## C8H5N4NaO4 [P-1, triclinic]
r2SCAN+rVV10 results
hole density-of-states effective mass: 13 m0
effective valence band density of states (300 K): 1.2e+21 cm^-3
ΔE(VB1–VB2): 0.00 eV

## K3Np2PuS6 [C2/m]
r2SCAN+rVV10 results
conduction-band density-of-states effective mass: 6.3 m0
effective DOS N_c (T = 300 K): 3.9e+20 cm^-3
gap to the next-higher conduction band in the same spin channel: 0.00 eV
energy separation to the opposite-spin conduction band minimum: 0.64 eV
m_h*: 2.2 m0
hole density-of-states effective mass: 3.4 m0

## HfZr2C3 [P-3m1]
r2SCAN results
g(E_F): 0.13 per eV per atom

## Ag1 Bi5 Nb4 O18 [Cm, monoclinic]
r2SCAN shifted to the HSE06 gap results
lowest photon energy with direct absorption coefficient α_dir ≥ 1 μm⁻¹: 3.84 eV
theoretical absorption edge offset above E_g: 0.23 eV
lowest photon energy with direct absorption coefficient α_dir ≥ 10 μm⁻¹: 4.62 eV
589 nm absorption coefficient due to k-conserving transitions: 0.00 per μm
maximum theoretical PV efficiency for a 0.5-micrometer-thick absorber (direct absorption only): 0.2 %

## C1 Mg1 Zn1 [P4/nmm, tetragonal], superlattice with a 1 + 1 repeat
PBEsol results
remark: doubtful
conduction-band effective mass: 0.32 m0

## Sc2O3 [R-3c], As on O's site
the study of a defect (r2SCAN, along one configuration coordinate) results
FWHM of the defect emission band at 300 K: 0.63 eV
total Huang-Rhys (HR) factor of the defect centre: 16.9

## Cd1 Hg4 S3 Te2 [Imm2, orthorhombic]
WC results
atomic volume: 28 Å^3/atom

## Pt2Sn3 contact on Si(110)
r2SCAN results
interface energy per unit area: 0.36 J m⁻²

## Ga2SeS [R3m], +2% biaxial strain in the (0001) plane
LDA results
harmonic mean of the directional hole effective masses: 0.208 m0
strain energy: 6.513 meV/atom
average in-plane normal stress (+ tensile, − compressive): 2.424 GPa

## B2 C1 Ni2 Sr1 [I4/mmm, tetragonal]
r2SCAN results
atomic volume: 12 Å^3/atom

## C14H14Cl2CuN2O2 [P-1, triclinic]
r2SCAN+rVV10 results
ΔE_f: -0.2 eV per atom

## Hf2 In1 N1 [R3m, rhombohedral]
r2SCAN results
nitrogen 2p occupation number per atom: 4.0
centre of gravity of the occupied N 2p states with respect to the Fermi energy: -5.87 eV

## Ag1 Ga2 Rh1 Sc4 [R-3m, rhombohedral]
r2SCAN results
reflectance at 450 nm: 38 %
reflectance at 550 nm: 41 %
reflectance at 633 nm: 42 %
reflectance at 650 nm: 42 %

## I41/amd HfSiO4(110) on P42/mnm RuO2(100)
r2SCAN+rVV10 results
remark: this method missed its lab check
static dielectric constant ε_⊥ of the film perpendicular to its plane: 11.4

## Pb3ZrTi2O9 [Pmm2], self-trapped electron
r2SCAN results
trapping energy: 0.26 eV
trap level below the conduction band edge: 0.91 eV
energy cost of the lattice distortion: 0.65 eV

## Cr1 Mo1 [Imma, orthorhombic]
r2SCAN results
average imaginary part of the interband relative permittivity (800–2500 nm): 28

## Pd3 Sn4 Sr2 Zn1 [P-4m2, tetragonal]
r2SCAN results
worst-axis ρ_0λ: 27.2 ×10⁻¹⁶ Ω m²

## K2 Pb1 S4 U1 [P2/m, monoclinic]
r2SCAN+rVV10 results
energy offset ΔE to the next same-spin valence band: 0.31 eV

## O6 Sb1 Sn1 V1 [P-31c, trigonal]
HSE06 results
theoretical band gap: 2.0 eV

## quadruple perovskite EuCu3Fe4O12
r2SCAN+U results
theoretical minimum direct band gap: 0.21 eV
experimental value: band gap = 0.12 eV (A-site ordered quadruple perovskite, low-temperature antiferromagnetic insulator, ceramic, infrared reflectivity)

## BaCu2P4 [Fddd], (001) surface, ending in Ba over 2 P and, on the other side, ending in 2 P over Cu
r2SCAN results
average surface energy of the two slab faces: 0.83 J m⁻²
mean direction-averaged surface stress (tensile positive): 0.4 N/m

## Pt3 Sc3 Zn2 [P63/mcm, hexagonal]
r2SCAN results
reflectance at 450 nm: 43 %
reflectance at 550 nm: 55 %
reflectance at 633 nm: 60 %
reflectance at 650 nm: 62 %

## Co1 Cu1 Ga4 Sc2 [Amm2, orthorhombic]
r2SCAN results
PDOS(E_F) of scandium 3d orbitals per eV per atom of Sc: 0.58
PDOS(E_F) of cobalt 3d orbitals per eV per atom of Co: 0.79
PDOS(E_F) of copper 3d orbitals per eV per atom of Cu: 0.070
PDOS(E_F) of gallium 4s orbitals per eV per atom of Ga: 0.019
PDOS(E_F) of gallium 4p orbitals per eV per atom of Ga: 0.21

## Mg1 Rh3 Ta2 [P4/mmm, tetragonal]
r2SCAN results
atomic volume: 15 Å^3/atom

## MgS (magnesium sulfide) [R3m, rhombohedral], conduction-band electrons
r2SCAN + SOC results
(S²σ/τ)_max at T = 300 K: 2.2 ×10¹⁰ W/(m K² s)
(S²σ/τ)_max at T = 600 K: 6.3 ×10¹⁰ W/(m K² s)
(S²σ/τ)_max at T = 900 K: 19 ×10¹⁰ W/(m K² s)

## ScZr3F15 [R-3c]
r2SCAN results
conduction-band Fröhlich electron–phonon coupling constant: 11.1
mean longitudinal optical phonon energy: 70 meV

## C11H9AuCl3N [P-1, triclinic]
r2SCAN+rVV10 results
d_NN(H–C): 1.08 Å
d_NN(N–C): 1.34 Å
shortest C–C distance: 1.38 Å
d_NN(N–Au): 2.05 Å
d_NN(Au–Cl): 2.28 Å

## Ag2 O4 Sr1 [I41/a, tetragonal]
r2SCAN results
vibrational contribution to the free energy at 50 K: 59 meV/atom
vibrational contribution to the free energy at 100 K: 57 meV/atom
vibrational contribution to the free energy at 200 K: 46 meV/atom
vibrational contribution to the free energy at 298 K: 27 meV/atom
vibrational contribution to the free energy at 600 K: -69 meV/atom
vibrational contribution to the free energy at 1000 K: -252 meV/atom

## N2 Se1 Th2 [P-3m1, trigonal], [1-100] axis strained by +2%, remaining dimensions unchanged
HISS+SOC results
theoretical minimum direct energy gap: 2.855 eV

## Mg1 Pt5 Sc4 [P4/mmm, tetragonal]
r2SCAN results
remark: metallic, and in good metals electrons carry most of the heat
K/G: 3.33
P-wave velocity V_P: 4.24 km s⁻¹
shear wave velocity: 1.96 km s⁻¹
Debye-averaged speed of sound: 2.21 km s⁻¹
Debye temperature: 255 K
minimum lattice thermal conductivity κ_min: 0.68 W m-1 K-1

## beta-protactinium trihydride [Pm-3n, cubic]
r2SCAN results
total spin moment (SOC included): 1.44 μB per formula unit

## wurtzite indium phosphide [P63mc, hexagonal], (10-10) surface, InP termination above InP, from the bulk band edges
r2SCAN+rVV10 results
E_vac − E_VBM: 5.3 eV
experimental value: InP (phase not stated): surface ionisation energy = 5.69 eV (photothreshold)